Calculated properties

orthorhombic MgAgAu (Imm2) by r2SCAN → theoretical energy gap including spin-orbit interaction 0.00 eV
trigonal Ba3Pt2Zn2As4 (P-3m1) by r2SCAN+rVV10 → theoretical energy gap including spin-orbit interaction 0.00 eV
In0.625Ga0.375Se (P63/mmc), random alloy by HSE06 → theoretical energy gap including spin-orbit interaction 1.38 eV, theoretical E_g bowing factor 0.25 eV
monoclinic Ca2AuZnN (P21/m) by r2SCAN → theoretical energy gap including spin-orbit interaction 0.00 eV
Rh3BSb (P-1) by r2SCAN → theoretical energy gap including spin-orbit interaction 0.00 eV
CeSb2 (Cmce) by r2SCAN+rVV10 → theoretical energy gap including spin-orbit interaction 0.00 eV; vs expt.: band gap = 0 eV (a metal, no gap)
Sn2P3O10 (P21/m) by HSE06 → theoretical energy gap including spin-orbit interaction 0.00 eV
rhombohedral MgSn4Se5 (R-3m) by HSE06 → theoretical energy gap including spin-orbit interaction 0.00 eV
RhPt2Al4 (R-3m) by r2SCAN → theoretical energy gap including spin-orbit interaction 0.00 eV
tetragonal Y2Pt4CuAl3 (P-4m2) by r2SCAN → theoretical energy gap including spin-orbit interaction 0.00 eV
orthorhombic Nb2IrZn (Pmmm) by r2SCAN → theoretical energy gap including spin-orbit interaction 0.00 eV
tetragonal Ba2Pd4AgSn3 (P-4m2) by r2SCAN → theoretical energy gap including spin-orbit interaction 0.00 eV
rhombohedral La8NTe3S3 (R-3m) by r2SCAN+rVV10 → theoretical energy gap including spin-orbit interaction 0.00 eV
orthorhombic HfSe5 (Cmcm) by HSE06 → theoretical energy gap including spin-orbit interaction 0.13 eV
rhombohedral Y2SnS (R3m) by r2SCAN → theoretical energy gap including spin-orbit interaction 0.00 eV
monoclinic Na2Pd2NpS4 (C2/m) by r2SCAN → theoretical energy gap including spin-orbit interaction 0.00 eV